Calculated properties

Ta2Mn2Ir3Rh [Fmmm] by r²SCAN (remark: doubtful: it relaxed to a cell whose proportions differ from the given one's by over 8%) => volume 14.9 Å^3/atom
hashemite (barium chromate) by r²SCAN => number of electrons in occupied 5p states per Ba atom 5.9, band center ε_5p − E_VBM of occupied Ba states -9.82 eV, number of electrons in occupied 3d states per Cr atom 3.9, band center ε_3d − E_VBM of occupied Cr states -3.38 eV, number of electrons in occupied 2p states per O atom 4.8, band center ε_2p − E_VBM of occupied O states -1.82 eV
Pt2Ag3Au2 [C2/m] by r²SCAN => absorption cross section per particle volume (C_abs/V) for a small sphere immersed in water, 400 to 700 nm 19 μm²/μm³, absorption cross section per particle volume (C_abs/V) for a small sphere immersed in water, 700 to 1350 nm 5.1 μm²/μm³
SrYPd4In2 [P-6m2] by r²SCAN => second-order elastic constant C11 138 GPa, second-order elastic constant C12 74.5 GPa, second-order elastic constant C13 42.9 GPa, second-order elastic constant C33 84.2 GPa, second-order elastic constant C44 26.6 GPa
KInAs [C2/m] by r2SCAN+rVV10 => electron effective mass me* along the b direction 0.17 m0, electron m* at 11° relative to [10−1] 0.28 m0, effective mass of electrons at an angle of 21° to the normal of the ab plane 0.68 m0
BaZnAs2O7 [P21/c] by r²SCAN => mean net atomic charge of Ba from Bader analysis 1.69 e, mean net atomic charge of Zn from Bader analysis 1.41 e, mean net atomic charge of As from Bader analysis 2.82 e, mean net atomic charge of O from Bader analysis -1.25 e
NdCuTe2(11-1) slab [P21/c] by r2SCAN+rVV10 (remark: 4f levels left out) => surface ionization energy 4.96 eV
Hf2ON2 [P1] by r²SCAN => electron effective mass 0.65 m0
SnHfNb2S8 [P2/m] by PBEsol+DMFT => calculated electronic band gap 0.00 eV
Cr2N (dichromium nitride) [P-31m] by DFT-LDA => spin moment per Cr atom 0.00 Bohr magnetons
MnPtSe2S2 [P2/m], superlattice with a 4 + 4 repeat by HSE => magnetic moment per atom 0.50 μ_B/atom
NiS (nickel(II) sulfide) [P63/m] by r²SCAN => Vzz at the Ni nucleus 5.33 ×10²¹ V/m², η of the EFG at Ni 0.37, magnitude of the Ni quadrupole coupling constant 20.9 MHz, frequency of the uppermost Ni NQR line 10.7 MHz, Vzz at the S nucleus 2.74 ×10²¹ V/m², η of the EFG at S 0.92
Sr2ZnO3 [C2/c] by r²SCAN => per-axis u_rms of O at T = 0 K 6.2 pm, per-axis u_rms of O at T = 300 K 9.9 pm, per-axis u_rms of Zn at T = 0 K 4.0 pm, per-axis u_rms of Zn at T = 300 K 7.8 pm, per-axis u_rms of Sr at T = 0 K 4.0 pm, per-axis u_rms of Sr at T = 300 K 8.7 pm
Sc2PtSi2 [P4/mbm] by r²SCAN => mean net atomic charge of Sc from Bader analysis 1.50 e, mean net atomic charge of Pt from Bader analysis -1.95 e, mean net atomic charge of Si from Bader analysis -0.52 e
monoclinic nickel diphosphide [C2/c] by r²SCAN => volume 14.6 Å^3/atom; vs experiment: volume = 14.59 Å³/atom (diffraction)
YBi(PO4)2 [I-4m2], excess electron self-trapped as a small polaron by r²SCAN => polaron binding energy 0.95 eV, Ec − Et 2.37 eV, lattice distortion energy 1.42 eV
Nb9Pt4Ga [I4/mcm] by r²SCAN => interband imaginary permittivity ε″ at 3 eV 19, interband imaginary permittivity ε″ at 5 eV 12
La2Ge2Se [R-3m], at 8 GPa by DFT-LDA => frequency of the lowest Γ-point optical mode (negative values denote imaginary frequencies) 116.0 cm^-1
TiTa2NiSi4 [Pmm2], Hf at the Ti position (HfTi), substitution level 1/4 by HSE => density of electronic states g(E) within roughly 0.4 eV on either side of the Fermi level 0.414 states/eV per atom
Y3Sc2Al2N7 [C2/m], S at the N position (SN) (next to 3 Al and 3 Y), substitution level 1/21 by HSE (remark: doubtful: it includes the strain energy of another functional's geometry) => ΔE_sub 0.18 eV
C14 TiCr2 [P63/mmc] by r²SCAN => volume 13.3 Å^3/atom; vs experiment: volume = 14.05 Å³/atom (diffraction)
InGeTe2(0001) slab [R-3m], terminated by half a layer of In, with Te beneath by r2SCAN+rVV10 => perpendicular relaxation of the outermost indium atoms away from the slab's central plane -0.06 Å
Mg3Mn2Al3 [P4/mmm] by r²SCAN => maximum magnetic moment on an individual atom 3.26 Bohr magnetons, magnetization 0.00 T, absolute value of the spin polarization at EF 0.00 %, E(lowest non-FM order) − E(FM) -38 meV per magnetic atom
amorphous Na2Si2O5 by r²SCAN (remark: a learned potential made the glass) => calculated band gap with tail states included 4.13 eV
NiHf(BO3)2 [R-3], double counting: following, bands: pbesol, kelvin: 600 by PBEsol+DMFT at 600 K, paramagnetic => DMFT band gap in the paramagnetic phase 5.2 eV, largest long-lived local moment of the paramagnet along a single axis from dynamical mean-field theory 1.89 Bohr magnetons, largest DMFT instantaneous local moment m_inst along the spin quantisation axis 1.92 Bohr magnetons
NbNi4Pt [F-43m] by r²SCAN => second-order elastic constant C11 399 GPa, second-order elastic constant C12 174 GPa, second-order elastic constant C44 129 GPa
MoMn2C [Cmcm] by r²SCAN => K0 169 GPa
SrCu2Se2 [I4/mmm] by r2SCAN shifted to the HSE06 gap => n(0) 2.87, electronic part of the relative permittivity (εel) 8.23, refractive index at 589 nm 3.33, zero-frequency electronic birefringence Δn(0) 0.189, birefringence (λ = 589 nm) 0.566, direct optical absorption onset E_onset at 1 μm⁻¹ 1.87 eV
C4H3N3 [Pc] by r2SCAN+rVV10 => mean Bader basin volume V_Bader of C 9.3 Å3, mean Bader basin volume V_Bader of H 4.7 Å3, mean Bader basin volume V_Bader of N 16.9 Å3
Sc4Ag3Zn [P4/mmm] by r²SCAN (remark: metallic, and in good metals electrons carry most of the heat) => K/μ 2.23, longitudinal elastic wave velocity (vl) 4.81 km s⁻¹, shear wave velocity 2.55 km s⁻¹, mean acoustic wave velocity 2.85 km s⁻¹, Debye characteristic temperature 315 K, κ_min 0.76 W/(m·K)
LuNbOs2 [P4/mmm] by r²SCAN => average interband ε₂ between 800 and 2500 nm 18
V2Te3 [C2/m] by r²SCAN => Néel transition temperature 438 K, magnetic ordering temperature in the mean-field approximation 1120 K, θCW -523 K, magnon bandwidth 434 meV